First-principles data

Sc<sub>3</sub>GaSe<sub>4</sub>Te<sub>2</sub> (C2) by PET-OMAD-S (machine-learned potential) → bulk modulus B 39 GPa
Sr<sub>6</sub>As<sub>2</sub>PCl<sub>3</sub> (C2/m) by r2SCAN+rVV10 → hole effective mass along a 2.6 m_e, hole effective mass along b 2.6 m_e, effective hole mass along the ab-plane normal 4.6 m_e
SbAsP<sub>2</sub> (Cm) by r2SCAN+rVV10 → shear modulus of elasticity 20.6 GPa, elastic modulus (E) 50.4 GPa, transverse contraction ratio 0.22, mass density 4.61 g/cc, incompressibility K 23.6 GPa, universal anisotropy index A^U 4.0
K<sub>2</sub>Pb<sub>2</sub>S<sub>3</sub> (C2/m) by GGA-PBEsol → lowest optical phonon frequency at Γ (imaginary shown as negative) 40.07 1/cm, mean clamped-ion dielectric constant 6.292, long-wavelength index of refraction (isotropic average) 2.508
ordered WTe<sub>0.5</sub>S<sub>1.5</sub> (Pm), temperature: 300 by r2SCAN+rVV10 → c-axis κ<sub>lat</sub> at room temperature from first-principles Boltzmann transport (r²SCAN) 5.37 W/m·K
P63/mmc La(0001) on Pm-3m CuAu3(111) by r2SCAN+rVV10 → work of separation (WoS) 2.93 J/m2, shortest nearest-neighbor distance across the interface 2.81 angstrom, contact potential difference Φ(La) − Φ(CuAu<sub>3</sub>) -1.77 eV
Cs<sub>3</sub>AuGe<sub>4</sub> (Pmmn) by r2SCAN meta-GGA → vibrational free energy F<sub>vib</sub> at T = 50 K 15 meV atom⁻¹, vibrational free energy F<sub>vib</sub> at T = 100 K 5 meV atom⁻¹, vibrational free energy F<sub>vib</sub> at T = 200 K -30 meV atom⁻¹, vibrational free energy F<sub>vib</sub> at T = 298 K -76 meV atom⁻¹, vibrational free energy F<sub>vib</sub> at T = 600 K -263 meV atom⁻¹, vibrational free energy F<sub>vib</sub> at T = 1000 K -571 meV atom⁻¹
CsCuS (Cmcm), +1.2% uniaxial strain along [010] by GGA-PBEsol → strain energy 0.362 meV atom⁻¹, stress along the uniaxial loading direction (positive for tension) 0.296 GPa
K3NpO2F5 (I41/amd) by r2SCAN+U → Np atomic magnetic moment μ(Np) 0.80 Bohr magnetons, O atomic magnetic moment μ(O) -0.04 Bohr magnetons
Ba2PN3 (P-1) by r2SCAN meta-GGA (remark: without LO-TO splitting) → ω<sub>max</sub>(Γ) 922 1/cm
TiSbTe4 (C2/m) by r2SCAN+rVV10 (remark: metallic, and in good metals electrons carry most of the heat) → ratio of bulk modulus to shear modulus 2.25, longitudinal sound velocity 2.85 km/s, speed of sound (transverse waves) 1.50 km/s, mean sound speed 1.68 km/s, Debye temperature 161 K, lower limit of lattice thermal conductivity 0.34 W/m·K
δ-tungsten mononitride by DFT-LDA → average volume per atom 9.9 A^3/atom; vs experimental value: volume 10.23 Å³/atom (diffraction)